Computed values

Crystal	Symmetry	System	Method	Volume [Å³/atom]	expt.
YB$_{6}$	Pm$\bar{3}$m	+4.5% biaxial strain in the (001) plane	PET-MAD-S 1.6 (machine-learned potential)	10.4	-
CsAlGeS$_{4}$	I$\bar{4}$	-	r2SCAN+rVV10	28.1	-
BaNiC$_{2}$	Amm2	-	DFT-r2SCAN	15.7	-
SrTi(BO$_{3}$)$_{2}$	R$\bar{3}$	-	DFT-HSE06	11.3	-
BN	F-43m	-1% biaxial strain in the (111) plane	DFT-r2SCAN	5.8	unstrained BN (F-43m): volume 5.91 Å³/atom (diffraction)
RhPt3	Pm-3m	-	PET-OMAD-S (machine-learned potential)	14.6	-
SnW$_{3}$O$_{9}$	Cmcm	-	DFT-r2SCAN	14.1	-
argutite (GeO$_{2}$)	-	at 3 GPa	rigid-ion Morse (force field)	9.3	GeO2 (P42/mnm) at ambient pressure: volume 9.21 Å³/atom (diffraction)